NaMgBO3 (space group C2/c)
functional: r²SCAN
volume: 9.9 Å³ per atom
lab value: volume = 10.02 Å³/atom (295 K, diffraction)

monoclinic Ni2Cu3Al2 (space group #12)
functional: HSE06
volume: 12.0 Å³ per atom

trigonal GeGaSbSe (space group #156)
functional: PBEsol+D3(BJ)
remark: doubtful: it relaxed to a cell whose proportions differ from the given one's by over 8%
volume: 24.9 Å³ per atom

tetragonal ordered Hg0.5Cd0.5S (space group #122)
functional: r2SCAN+rVV10
volume: 25.3 Å³ per atom

Cs2ZrSe3 (space group Cmcm)
functional: r2SCAN+rVV10
volume: 36.8 Å³ per atom

zinc-blende HgS, -1.2% [111] uniaxial strain
functional: HSE06
volume: 25.9 Å³ per atom
lab value: unstrained HgS (F-43m): volume = 25.05 Å³/atom (diffraction)

C14 Laves phase NbFe2 (space group #194)
functional: HSE06
volume: 14.3 Å³ per atom

orthorhombic AgGaP2Se6 (space group #61)
functional: r2SCAN+rVV10
volume: 25.7 Å³ per atom
lab value: volume = 25.56 Å³/atom (diffraction)

MoPdSe4 (space group P21/c)
functional: HSE06
volume: 19.2 Å³ per atom

Hf2RuPdP2 (space group Fdd2)
functional: HSE06
volume: 17.4 Å³ per atom

low-cristobalite GaPO4
functional: r²SCAN
volume: 14.0 Å³ per atom
lab value: volume = 13.89 Å³/atom (diffraction)

trigonal Nb3Te2Se4 (space group #156)
functional: r2SCAN+rVV10
volume: 24.9 Å³ per atom